DFT results

Cs2ZrIBr5 (I4mm) was studied in r2SCAN+rVV10, where its E above hull equals 7 meV/atom, its cohesion energy equals 3.67 eV atom⁻¹, its mass density equals 4.46 g/cm³ and its formation energy E_f calculated with spin–orbit coupling (SOC) equals -1.838 eV atom⁻¹.
SrSi2-type BaSi2 was studied in r²SCAN, where its lattice parameter a equals 6.736 Å. Experiment gives it a = 6.715 Å (SrSi2 type).
Pu (I4/mmm) was studied in GGA-PBEsol, where its net magnetic moment μ equals 0.00 Bohr magnetons per atom.
The (111) surface of Mg3Si2 (P4/mbm) was studied in r²SCAN, where its work function Φ equals 3.85 eV.
amorphous Ga71Mg29 oxide was studied in r2SCAN+rVV10 (remark: a learned potential made the glass), where its harmonic specific heat at 500 K equals 0.663 kJ/(kg K) and its harmonic specific heat at 600 K equals 0.687 kJ/(kg K).
Cu2La2Mg (#127) was studied in r²SCAN, where its resistivity temperature coefficient α at 300 K equals 0.34 % per K, its resistivity ρ at T = 77 K equals 17 μΩ·cm, its 8 nm wire resistivity at 300 K along the best of three axes equals 90 μΩ·cm, its electronic mean free path λ at T = 300 K weighted by contribution to the current equals 2.4 nm, its Drude lifetime τ_D at T = 300 K equals 5.4 fs and its carrier thermal conductivity at 300 K according to the Wiedemann–Franz law equals 9.2 W/(m K).
MgNi4CoO8 (P-1) was studied in HSE, where its computed min. direct gap equals 2.43 eV.
a Ga2Te5(101) [I4/m]/SrZn2As2(10-11) [P-3m1] heterostructure was studied in r2SCAN+rVV10 with HSE06 band edges, where its valence band offset of Ga2Te5 with respect to SrZn2As2 equals -1.14 eV and its conduction band offset of Ga2Te5 with respect to SrZn2As2 equals -0.729 eV.
Within r2SCAN+U, La2MoO6Zn (#2) is found to have a zz component of the La electric-field-gradient tensor in its principal axis system of -13.6 ×10²¹ V/m², a η_Q(La) of 0.70, an abs(C_Q) for La of 67.6 MHz, a maximum lanthanum nuclear quadrupole resonance (NQR) frequency of 13.7 MHz, a zz component of the Zn electric-field-gradient tensor in its principal axis system of 2.72 ×10²¹ V/m² and a η_Q(Zn) of 0.94.
TiMnRh6 (P4/mmm) was studied in r²SCAN, where its largest sphere-integrated spin magnetic moment equals 3.77 Bohr magnetons.
amorphous Ge38In9Se53 was studied in r2SCAN+rVV10 (remark: a learned potential made the glass; this method failed its lab check; its conductivities tend to be low), where its Allen-Feldman thermal conductivity at 600 K equals 0.208 W/(m K).
Within r²SCAN, IrLa4Pd (#11) is found to have a volume of 29.9 Å³ per atom.
Within r²SCAN, Mn migration by the interstitial mechanism in WS2 (P63/mmc) (bulk 2H, charge +2, unpaired electrons: 5) is found to have a migration energy for two-dimensional diffusion in the (0 0 1) plane of 0.84 eV.
Within r2SCAN+U, Cr2O14P4Sr (#2) is found to have an E_form of -2.65 eV atom⁻¹.
C6H14Cl2N8Sn (#14) was studied in r2SCAN+rVV10, where its E above hull equals 267 meV/atom, its cohesion energy equals 4.10 eV atom⁻¹, its mass density equals 1.96 g/cm³ and its formation energy E_f calculated with spin–orbit coupling (SOC) equals -0.117 eV atom⁻¹.
Within r²SCAN, the Li_Zn-V_Ga associate in GaInO4Zn (#10) (an ordered alloy) (remark: the host may rearrange around Li_Zn–v_Ga(-1); Li_Zn–v_Ga can rearrange into a lower defect) is found to have a metastable ε(-/2-) − E_v of 1.07 eV.
Within GGA-PBEsol, Mn2CoIn (F-43m) (+2.4% biaxial strain in the (001) plane) (remark: doubtful) is found to have a net magnetic moment μ of 0.44 Bohr magnetons per atom. As measured, unstrained Mn2CoIn (F-43m) has a saturation moment per atom of 0.475 μB (polycrystal, 5 K, SQUID).
Within r²SCAN, Al4Nb5 (#193) is found to have a ħω_p (intraband, unscreened) of 2.72 eV, a minimum unscreened plasma energy over polarizations of 2.51 eV, a lowest volume plasmon energy E_p of 18.40 eV, a plasmonic FOM (−Re ε/Im ε) at 633 nm of 0.04, a total solar absorptance of an opaque surface of 42 % and a visible transmittance T_vis at a film thickness of 10 nm of 24 %.
AlGe7Sc4 (#119) was studied in r²SCAN, where its Ge 4p PDOS per atom integrated over occupied states equals 2.8 and its DOS-weighted average of E − E_F over occupied Ge 4p states equals -2.94 eV.
The neutral Sb_Ru defect in NdRu4Sb12 (#204) (34-atom cell, from the pure elements) was studied in GGA-PBEsol, where its formation energy equals 2.78 eV.
a (11-21)-oriented GeTaW surface (#189) was studied in r²SCAN (remark: on the WGe side of (11−21), C next to W, H to Ta and W), where its r2SCAN final-state (FS) energy of CH4 split into neighbouring adsorbates equals -0.65 eV.
Within r²SCAN, the (0001) surface of Ca2Ni7 (R-3m) (ending in half a plane of Ni over Ca) is found to have an E_surf of 1.23 J/m2.
ordered ZnTe0.25Se0.75 (#160) was studied in r2SCAN+rVV10, where its single-axis rms displacement u_rms (Zn, 298 K) equals 0.116 Å, its single-axis rms displacement u_rms (Te, 298 K) equals 0.103 Å and its single-axis rms displacement u_rms (Se, 298 K) equals 0.099 Å.
F6Fr2Gd (#189) was studied in r²SCAN, where its Drude plasma energy ħΩ_p equals 0.61 eV, its rms electron group velocity at E_F equals 0.49 ×10⁵ m/s, its λ × ρ_0 equals 71.2 ×10⁻¹⁶ Ω m², its plasma frequency along the direction where it is lowest equals 0.29 eV, its maximum plasma frequency equals 0.97 eV and its product of bulk resistivity and mean free path (ρ_0λ) along the optimal axis equals 30.2 ×10⁻¹⁶ Ω m².
Au2CTi2 (#166) was studied in GGA-PBEsol, where its DOS within ~0.2 eV of E_F equals 0.469 states/eV per atom.
Within HSE06+BSE, CdH12TeO9 (R3) (at 3 GPa) is found to have an E_B of the lowest-lying direct exciton of 1.825 eV, an energy of the lowest optically active exciton of 4.160 eV and a refractive index at 589 nm including excitonic effects of 1.728.
AlCo2Si2 (#164) was studied in r²SCAN, where its volume equals 12.0 Å³ per atom.
La11O24Y5 (#5) was studied in r²SCAN, where its E_form equals -3.72 eV atom⁻¹.
a (113)-oriented PTaV2 surface (#63) was studied in r²SCAN, where its E_surf equals 2.84 J/m2.
CeLi3Sb2 (#164) was studied in r²SCAN, where its B/G ratio equals 1.33, its longitudinal wave velocity equals 4.20 km/s, its shear wave velocity equals 2.58 km/s, its Debye sound velocity v_D equals 2.85 km/s, its T_D equals 299 K and its κ_min equals 0.65 W/(m K).
Within r²SCAN, La2O6W (#31) (at 300 K) is found to have a lattice thermal conductivity along the a axis within a single 100 nm grain of 1.4 W/(m K), a lattice thermal conductivity along the b axis within a single 100 nm grain of 0.98 W/(m K) and a lattice thermal conductivity along the c axis within a single 100 nm grain of 1.4 W/(m K).
Within OFR2, ordered Mg0.5Cd0.5S0.5Se0.5 (#160) (+1.5% uniaxial strain along [0001]) is found to have a computed minimum direct energy gap of 1.338 eV.